Computed values

Task: estimate the r2SCAN result for CaHfPd6 intermetallic (P4/mmm).
Answer: volume 16 Å3/atom

Q: What does r2SCAN give for Mn4H3 (P-42m)?
A: The volume is 10 Å3/atom.

Q: What does MS-B86bl give for W3Cr3C2N4 (P3m1)?
A: The volume is 10 Å3/atom.

Task: estimate the PBEsol result for the indium gallium aluminum arsenide InGa2Al2As5 (Cm).
Answer: volume 24 Å3/atom

Task: estimate the HSE06 result for BaHfSe3 (Cmcm).
Answer: volume 30 Å3/atom

Task: estimate the r2SCAN result for LaCuAl2 intermetallic (Cmcm).
Answer: volume 21 Å3/atom

Q: What does PBEsol give for ordered PbS0.25Se0.75 (R-3m)?
A: The volume is 28 Å3/atom.

Task: estimate the PBEsol result for BiSbTe3 (R3m) (remark: doubtful: it relaxed to a cell whose proportions differ from the given one's by over 8%).
Answer: volume 31 Å3/atom

Task: estimate the HSE06+D3 result for ordered BBr0.5I2.5 (Pm) (pressure: 8 GPa).
Answer: volume 26 Å3/atom

Task: estimate the PET-OMat-S (machine-learned potential) result for Co2Pt2Cu3 intermetallic (C2/m).
Answer: volume 13 Å3/atom

Q: What does PBE0 give for the cadmium mercury zinc telluride CdHg2ZnTe4 (R3m)?
A: The volume is 34 Å3/atom.

Task: estimate the LDA result for half-Heusler ScPtSn.
Answer: volume 21 Å3/atom
As measured, ScPtSn (P-62c) has a volume of 19.13 Å³/atom (diffraction).

Task: estimate the r2SCAN result for the gold lead antimonide AuPbSb (F-43m).
Answer: volume 27 Å3/atom

Q: What does r2SCAN give for ZnGeSiO5 (R3)?
A: The volume is 11 Å3/atom.

Q: What does r2SCAN give for HfNi4Al3 intermetallic (P4/mmm)?
A: The volume is 13 Å3/atom.

Task: estimate the Hartree-Fock result for AgAuCdSiS4 (I-4).
Answer: volume 25 Å3/atom